Calculations on ScAu2 (space group I4/mmm) with r²SCAN yield a ΔHf of -0.87 eV atom⁻¹. In experiments on it, the formation enthalpy is -250.2 kJ/mol, or -0.8644 eV/atom (high-temperature direct synthesis calorimetry).
Calculations on Al3P2N (space group Cmc2_1, no. 36) with PET-OMAD-S (machine-learned potential) yield a ΔHf of -0.78 eV atom⁻¹.
With r²SCAN, we obtain for Ti3Fe2RuGe3 (space group Amm2, no. 38) a ΔHf of -0.56 eV atom⁻¹.
With r2SCANh, we obtain for Cu3BS3 (space group Cmc21) a ΔHf of -0.28 eV atom⁻¹.